B2 CsI: calculated and measured properties

Poisson's ratio: calculated: vdW-DF3-opt2 0.238; DFT (LDA) 0.252; AM05 0.24; DFT (r2SCAN) 0.246; PET-MAD-S 1.6 (machine-learned potential) 0.225; PBE0 0.252; DFT (PBE) 0.266; BEEF-vdW 0.248; MS2 0.245; hybrid DFT (HSE06) 0.258; PET-OMAD-S (machine-learned potential) 0.226; r²SCANh 0.244; HSEsol 0.242; DFT (PBEsol) 0.244 | expt.: 0.27 (cubic, 293 K, polycrystalline average calculated from single-crystal elastic data); 0.268 (CsCl structure, polycrystal, 298 K, Voigt-Reuss-Hill average of single-crystal constants, from single-crystal elastic constants); 0.26 (CsCl type); 0.258 (CsCl type, 298 K, Hill average of measured single-crystal constants, ultrasonic pulse)
Heat capacity at 300 K: calculated: DFT (PBEsol) 54.52 J/(K mol CsI); DFT (LDA) 53.04 J/(K mol CsI); DFT (r2SCAN) 54.2 J/(K mol CsI); PET-OMAD-S (machine-learned potential) 53.04 J/(K mol CsI) | expt.: 52.8 J/(mol K) (heat capacity, CsCl type)
Debye temperature: calculated: B3LYP 90.9 K; DFT (PBE) 101.5 K; vdW-DF2 114 K; PBE0 106 K; SevenNet-0 (machine-learned potential) 89.65 K; vdW-DF-cx 126 K; hybrid DFT (HSE06) 105 K; revTPSS 112 K; rev-vdW-DF2 125 K; DFT (r2SCAN) 117.7 K; DFT (PBEsol) 119.5 K; r²SCAN+rVV10 129 K; SCAN 120 K; DFT (LDA) 133.7 K | expt.: 124 K (single crystal, calorimetric, specific heat at 1.7-20 K); 115 K (from elastic constants); 120 K (CsCl type, calorimetric); 116.4 K (CsCl type, 286 K, from elastic constants, Hill average of single-crystal elastic constants, ultrasonic pulse)
Formation energy: calculated: HSE06+D3 -1.771 eV/atom; BEEF-vdW, with its ensemble's spread -1.615 eV/atom; LAK -1.743 eV/atom; r²SCAN+rVV10, corrected for spin-orbit coupling -1.789 eV/atom; optB88-vdW -1.675 eV/atom; DFT (r2SCAN) -1.78 eV/atom; DFT (PBEsol) -1.545 eV/atom; PET-MAD (a learned potential that was trained on r²SCAN), at its own relaxed structure and not DFT's -1.793 eV/atom; B3LYP -1.724 eV/atom; DFT (LDA) -1.589 eV/atom; DFT (PBE) -1.541 eV/atom; PBE0 -1.698 eV/atom; vdW-DF3-opt2 -1.61 eV/atom; hybrid DFT (HSE06) -1.674 eV/atom | expt.: -83.9 kcal/mol, or -1.82 eV/atom (formation enthalpy, 298 K); -80 kcal/mol, or -1.73 eV/atom (formation enthalpy, cesium chloride structure); -337 kJ/mol, or -1.75 eV/atom (formation enthalpy, 298 K); -346.6 kJ/mol, or -1.796 eV/atom (formation enthalpy, B2, 298.15 K)
C12: calculated: DFT (r2SCAN) 6.21 GPa; r²SCANh 5.7 GPa; DFT (PBE) 4.23 GPa; PBE0 4.2 GPa; revPBE+D3 4.6 GPa; B3LYP 3.1 GPa; rev-vdW-DF2 7.3 GPa; PBE+D3(BJ) 6.13 GPa; rVV10 9.3 GPa; DFT (LDA) 10.64 GPa; r²SCAN+D3(BJ) 7.22 GPa; AM05 3.7 GPa; vdW-DF3-opt2 8.1 GPa; DFT (PBEsol) 6.76 GPa | expt.: 6.7 GPa (single crystal, 298 K, adiabatic); 6.61 GPa (CsCl type, single crystal, 298 K); 6.59 GPa (CsCl type, single crystal, 286 K)
Volume: calculated: DFT (PBEsol) 45.79 Å³/atom; MACE-MPA-0 (machine-learned potential) 51.16 Å³/atom; BLYP 56.07 Å³/atom; revPBE 56.23 Å³/atom; hybrid DFT (HSE06) 50.22 Å³/atom; DFT (LDA) 42.8 Å³/atom; vdW-DF 49.77 Å³/atom; revTPSS 49.07 Å³/atom; DFT (PBE) 50.82 Å³/atom; PBE0 50.02 Å³/atom; DFT (r2SCAN) 49.1 Å³/atom; PBEsol+D3 45.34 Å³/atom; PET-MAD-S 1.6+D3(BJ) (machine-learned potential) 47.15 Å³/atom; SevenNet-l3i5 (machine-learned potential) 50.97 Å³/atom | expt.: 47.62 Å³/atom (diffraction)